r2SCAN with HSE06 band edges run on chalcopyrite BeGeP2, P vacancy (V(P)), at the defect's most favorable μ limit finished: formation energy in the +1 charge state with the Fermi level at the valence band maximum = 1.60 eV, formation energy in the 0 charge state with the Fermi level at the valence band maximum = 2.14 eV, formation energy in the -1 charge state with the Fermi level at the valence band maximum = 3.25 eV
DFT-r2SCAN run on CsCl-type HfRu finished: mean atomic volume = 17 A^3/atom; vs expt.: volume = 16.77 Å³/atom (diffraction)
r2SCAN+rVV10 run on orthorhombic In1 Te3 Y1 Zn1 in Pnma, orthorhombic finished: mean atomic volume = 31 A^3/atom
HSE06+D3 run on antifluorite rubidium(I) oxide in Fm-3m, cubic finished: computed band gap = 2.9 eV
r2SCAN+rVV10 run on orthorhombic Cd1 Cs4 Hg1 Sn2 in Pmma, orthorhombic finished: ρ_calc = 5.02 g/cm³, formation energy with respect to competing phases = 0 meV per atom, cohesive energy of the solid = 1.85 eV per atom
r2SCAN with HSE06 band edges run on Ca7NbSi4O17F in Pc, Al on Si's site, site 2a at 0.03 0.43 0.45 finished: number of unpaired electrons per defect of charge 0 = 1, number of unpaired electrons per defect of charge -1 = 0.00
r2SCAN+rVV10 run on CoAl(110)/ZrN(001) finished: ideal work of separation (W_sep) = 2.87 J/m2, adhesion work (no more than twice the surface energy of the metal) = 2.87 J/m2, contact angle θ = 85.7 °, interfacial distance = 2.28 Å
r2SCAN+rVV10 run on beta-PbO in Pbcm, at 300 K finished: median mean free path of heat carriers = 19 nm, median speed of heat-carrying phonons = 1.6 km/s, median relaxation time of heat-carrying phonons = 12 ps